DFT results

r2SCAN+rVV10 with HSE06 band edges predicts that Tb on Zn's site in ZnTe in F-43m (in the growth that favours it most) has a formation energy ΔEf with the Fermi level at the center of the bandgap of 1.80 eV.

r²SCAN gives TiRh2S4 in C2/m a B/G of 1.78, a longitudinal speed of sound of 5.83 km s⁻¹, a S-wave velocity VS of 3.31 km s⁻¹, a mean acoustic wave velocity of 3.68 km s⁻¹, a Debye temp. of 426 K and a minimum lattice thermal conductivity κ_min of 1.0 W/m·K.

r²SCAN gives Mn2BaAs2 in I4/mmm (at a temperature of 600 K) a lattice thermal conductivity along the a axis of 2.2 W/m·K, a lattice thermal conductivity κl in the b direction of 2.2 W/m·K and a lattice thermal conductivity along [001] of 1.2 W/m·K.

optB88-vdW gives alpha-WLa2O6 ((001)-plane biaxial strain: -2.25%) a theoretical band gap of 2.95 eV.

r²SCAN gives RuYLa2Ba in P4/mmm a number of electrons outside the atoms per formula unit of 0.05.

r2SCAN with HSE06 band edges predicts that C_i in hexagonal Al4SiC4 (at the allowed chemical potentials that minimize its formation energy) (remark: further charges may be stable) has a formation energy at the VBM for charge state +4 of 1.22 eV, a formation energy at the VBM for charge state +3 of 1.67 eV, a formation energy at the VBM for charge state +2 of 2.15 eV, a formation energy at the VBM for charge state +1 of 2.56 eV, a formation energy at the VBM for charge state 0 of 3.67 eV and a formation energy at the VBM for charge state -1 of 5.04 eV.

r²SCAN gives RuMgLaBaO6 in I-4 a spacing between the uppermost valence band and the next one of like spin of 0.27 eV.

rev-vdW-DF2 predicts that SrScIr4 in F-43m has a formation energy from the elements of -0.41 eV per atom.

r2SCAN+rVV10 gives a film of Mg2Sn(111) [Fm-3m] on LaCuOS(101) [P4/nmm] a separation work of 0.94 J m⁻², a smallest cross-interface atomic separation of 2.03 Å and an interface dipole Δ of -0.06 eV.

r2SCAN+U gives VCr2AlO6 in R3 a V quadrupolar coupling constant CQ (absolute value) of 10.3 MHz and a max. NQR freq. (V) of 2.20 MHz.

r2SCAN+U gives MgPuF6 in C2/m a saturation magnetic polarisation Js of 0.35 T.

r2SCAN with spin–orbit coupling gives Ni2SrS4 in P21/m (remark: The undoped crystal's own electrons and holes change the coefficient by 10 μV/K or more up to 10¹⁹ per cm³ at 600 K and up to 10²⁰ at 900 K, and the second set's often at heavier doping and lower temperature too. Those values, of which some even have their sign reversed, hang on the gap, and on giving electrons and holes the same relaxation time. r2SCAN usually makes a gap too narrow) a Seebeck coefficient S of the undoped material at 600 K of -473 μV/K and a Seebeck coefficient S of the undoped material at 900 K of -353 μV/K.

r2SCAN+rVV10 shifted to the HSE06 gap gives KPbBiBr6 in P-31c a refractive index n (λ → ∞) of 2.04, an electronic part of the relative permittivity (εel) of 4.17, a real part of the complex refractive index at 589 nm of 2.14, a Δn (long-wavelength limit) of 0.027, a birefringence at 589 nm of 0.033 and an Abbe's number of 15.

r²SCAN gives TiMnGe in P-62m a shear modulus G of 75 GPa and a tensile modulus of 184 GPa.

PBEsol+DMFT predicts that Cr2W4NbZrN4 in I4mm has a theoretical band gap of 0.00 eV.

r2SCAN+rVV10 predicts that Cs3Nb2Cl9 in P63/mmc has an average net Bader charge per Cs atom of 0.88 e, an average net Bader charge per Nb atom of 1.79 e and an average net Bader charge per Cl atom of -0.69 e.

r2SCAN+DMFT at 600 K with a fixed double counting, paramagnetic predicts that Ni5Fe5Si6 in Amm2 (double counting: fixed, bands: r2scan, kelvin: 600) has a band gap of the paramagnetic state from DMFT of 0.0 eV, a largest long-lived local moment along one axis in paramagnetic DMFT of 0.95 Bohr magnetons and a maximum instantaneous local moment along a single axis (DMFT) of 1.91 Bohr magnetons.

r2SCAN+rVV10 gives (ZrO2)0.675(Ta2O5)0.225(Al2O3)0.099 glass (remark: a learned potential made the glass) a harmonic specific heat at 500 K of 0.467 J/(g K) and a harmonic specific heat at 600 K of 0.485 J/(g K).

r²SCAN gives ScNi4Cu in F-43m (at 6 GPa) a wavenumber of the lowest-lying optical phonon at the Brillouin zone centre (negative if imaginary) of 125.2 cm-1.

r²SCAN gives RhZr2Sc in I4/mmm a shortest Sc–Rh distance of 2.80 Å, a shortest Zr–Rh distance of 2.84 Å and a smallest zirconium–zirconium separation d_min of 3.13 Å.

PBEsol predicts that Al2CaTe4 in P4/nbm has a wavenumber of the lowest-lying optical phonon at the Brillouin zone centre (negative if imaginary) of 50.77 cm-1.

r²SCAN gives IrKAsO6 in P312 a maximum spin moment within an atomic sphere of 1.02 Bohr magnetons.

When ZnSb2O6 (P42/mnm) is measured, the band gap is 3.31 eV (single crystal, 295 K, UV-vis absorption edge). B3LYP gives ZnSb2O6 in P42/mnm (at the r2SCAN geometry) a theoretical minimum vertical gap between the valence and conduction bands of 3.00 eV.

a learned potential, on slabs that it relaxed and DFT didn't gives HfAgCsTeSe2 in Cmcm a ⟨γ⟩_Wulff (MLIP-relaxed slabs, not DFT-relaxed) of 0.39 J m⁻², a relative area of the predominant {hkl} family on the equilibrium crystal shape (ECS), from MLIP-optimized slabs without DFT reoptimization of 30 %, a flatness of the equilibrium crystal shape from slabs relaxed with a machine-learning potential rather than DFT of 1.01, an equilibrium crystal shape (ECS) elongation from MLFF-relaxed slabs without DFT relaxation of 1.24 and a sphericity Ψ of the Wulff construction from slabs optimized with a machine-learned interatomic potential and not with DFT of 0.94.